First-principles data

In experiments on GeTe (R3m), the optical gap is 0.5 eV. HSE06 predicts that alpha-germanium telluride has a calculated bandgap of 0.72 eV.

mTASK predicts that ordered NbOI₀.₅Br₁.₅ in P1, triclinic has a calculated bandgap of 1.38 eV.

HSE06 gives PbUZrO₆ in P3̄1c, trigonal a calculated bandgap of 3.07 eV.

In experiments on ZnMoO4 (P-1), the optical gap is 3.96 eV (roughly, as the cut-off of a 2 mm thickness, at an unstated temperature, by optical transmission, on a single crystal). DD-RSH-CAM with spin-orbit coupling predicts that ZnMoO4 in P-1 has a calculated bandgap of 7.06 eV.